r2SCAN+rVV10 with HSE06 band edges predicts that KAuO2(010) on a SrTiO3(110) substrate has a valence band step from SrTiO3 to KAuO2 of 2.40 eV and a conduction band step from SrTiO3 to KAuO2 of 1.96 eV. r²SCAN predicts that MgNi5Sb (P4/mmm, tetragonal) has an electronic density of states N(EF) with SO coupling of 0.62 per eV per atom. r2SCAN+rVV10 gives chalcopyrite As2MgSi (I-42d, tetragonal) a magnetic moment of 0.00 μ_B/atom. r²SCAN predicts that Li3Mg2O6Ta (C2/m, monoclinic) has a Ta 5d orbital occupancy per atom of 2.4, a tantalum 5d band centre (filled states only, valence band top at zero) of -3.55 eV, an O 2p orbital occupancy per atom of 5.2 and an oxygen 2p band centre (filled states only, valence band top at zero) of -1.86 eV. HSE06 + spin-orbit coupling predicts that hole carriers in Co2Si-type GeSr2 has a 900 K Seebeck coefficient when doped to 1e+18 carriers per cubic centimeter of 81 μV/K, a 900 K Seebeck coefficient when doped to 1e+19 carriers per cubic centimeter of 476 μV/K, a 900 K Seebeck coefficient when doped to 1e+20 carriers per cubic centimeter of 299 μV/K and a 900 K Seebeck coefficient when doped to 1e+21 carriers per cubic centimeter of 133 μV/K. r²SCAN gives the (100) surface of LaRhGe3 (I4mm) (ending in LaRhGe3 over LaRhGe3) an isotropic surface stress f (tensile positive) of 2.2 N/m. r²SCAN gives Cu3PtSc4 (P4/mmm, tetragonal) a CIELAB lightness of 69, an a* (CIELAB colour) of 7, a CIE 1976 b* coordinate of 17 and a CIELAB chroma of 18. r²SCAN gives GaIr6Sc5 (Immm, orthorhombic) a volume per atom of 16.0 Å³ per atom. r2SCAN+rVV10 gives ScTe3Y (P2_1/m, monoclinic) a formation energy from the elements of -1.52 eV per atom. r²SCAN predicts that Al3B6Co20(100) surface (Fm-3m, cubic) (4 Co termination above 4 Co and Co4AlB4) has a workfunction of 4.41 eV. r2SCAN+rVV10 gives Hf0.77Si0.15Zr0.08O1.405N0.396 glass (remark: a learned potential made the glass) a dielectric constant (electronic part) of 4.62 and a zero-frequency dielectric constant of 19.1. HSE predicts that Al4AuPt (P4/mmm, tetragonal) has a volume per atom of 17.7 Å³ per atom. RPA, on RPBE's structures gives L12 GaPt3(111) surface an E_ads(H) from the RPA of -0.63 eV, a ΔE_ads of CO at the RPA level of -1.42 eV and a RPA relative adsorption energy Ead(H) − Ead(CO) of 0.79 eV. r²SCAN predicts that In3Y4Zn (P4/mmm, tetragonal) has a C11 of 90.3 GPa, a C12 of 46.9 GPa, a C13 of 53.4 GPa, a C33 of 86.0 GPa, a C44 of 52.8 GPa and a C66 of 54.2 GPa. r²SCAN predicts that Pb3P4 (P-43m) (remark: without LO-TO splitting) has an ω_max(Γ) of 274 cm-1. r2SCAN+U predicts that Fe3MnO24P6V2 (P1, triclinic) has a ΔE_hull of 54 meV atom⁻¹ and a D_calc of 3.48 g/cm³. r²SCAN predicts that CuAu-ordered AlCuS2 (absolute temperature 300 K) has a third-order anharmonic force in classically sampled thermal configurations as a percent of the harmonic force of 20, a % of heat-carrying phonon scattering from 4ph processes of 16 and a wave-like tunneling share of κL in percent of 1. r2SCAN+U predicts that NiSnF6 (R-3) has a slope of Eg versus pressure of 2.2 meV/GPa, a calculated bandgap volume deformation potential αV of -0.06 eV, a calculated volume deformation potential of the minimum direct band gap of 0.21 eV, a log-log slope of magnetic moment versus volume of -0.03 and a bulk modulus −V(∂P/∂V) of 26.2 GPa. PET-OMat-S (machine-learned potential) gives AuCu4 (I4/m, tetragonal) a minimum optical phonon frequency ω_min at the Γ point (imaginary modes negative) of 112.3 cm-1. r2SCAN+rVV10 gives C12H14N2O3 (P-1, triclinic) a modulus of rigidity of 4.7 GPa, a Young's modulus (Y) of 12.7 GPa, a Poisson's ratio σ of 0.35, a D_calc of 1.49 g/cm³, a bulk modulus −V(∂P/∂V) of 12.9 GPa and a universal elastic anisotropy (AU) of 3.7. HSE gives Ca3N5Y3 (P-1, triclinic) a calculated minimum direct energy gap of 0.75 eV and a calculated band gap with SOC of 0.75 eV. r2SCAN+rVV10 predicts that Rb2HgO2(001)/SnTe(100) has a work per unit area to separate the interface into two free surfaces of 0.230 J/m², a d_min (film–substrate) of 3.67 Å and an interfacial dipole shift of -1.03 eV. optB86b-vdW gives GeLaZr (P4/nmm, tetragonal) a volume per atom of 25.1 Å³ per atom. HSE06+BSE predicts that GeHfO4 (I4_1/a, tetragonal) (sheared by +4.5% between the [110] and [001] axes) has a binding energy of the lowest Q = 0 exciton of 0.456 eV, a lowest dipole-allowed exciton energy of 5.897 eV and a real part of the complex refractive index at 589 nm with excitonic effects of 2.107. r2SCAN+rVV10 gives BaSb2Zn (I4/mmm, tetragonal) an average QTAIM charge of Ba of 1.27 e, an average QTAIM charge of Zn of 0.31 e and an average QTAIM charge of Sb of -0.79 e. r2SCAN+rVV10 gives NaC3H2O3N3·H2O (P-1) a calculated minimum direct energy gap of 5.17 eV. When it is measured, the optical gap is 5.06 eV (powder, UV/Vis absorption edge). r²SCAN predicts that InNi3 (I4/mmm, tetragonal) has a magnetic moment of 0.00 μ_B/atom. HSE predicts that Ag2Ba2HfSe5 (C2/m, monoclinic) has a calculated Eg of 0.90 eV. r²SCAN predicts that CaMg5Pd2 (Immm, orthorhombic) has a C44 of 12.5 GPa, a C55 of 30.7 GPa and a C66 of 31.3 GPa. PET-OMat-S (machine-learned potential) predicts that Co2SnV (Fm-3m, cubic) has a volume per atom of 13.6 Å³ per atom. In experiments on it, the volume is 13.46 Å³/atom (diffraction). r²SCAN predicts that ZrCrGe (Pnma) has a modulus of rigidity of 77.4 GPa, a Young's modulus (Y) of 191 GPa, a Poisson's ratio σ of 0.24, a D_calc of 6.93 g/cm³, a bulk modulus −V(∂P/∂V) of 121 GPa and a universal elastic anisotropy (AU) of 0.58. DFT-LDA gives HfNNb (Pmn2_1, orthorhombic) (remark: doubtful: it includes the strain energy of another functional's geometry) a formation energy from the elements of -1.37 eV per atom.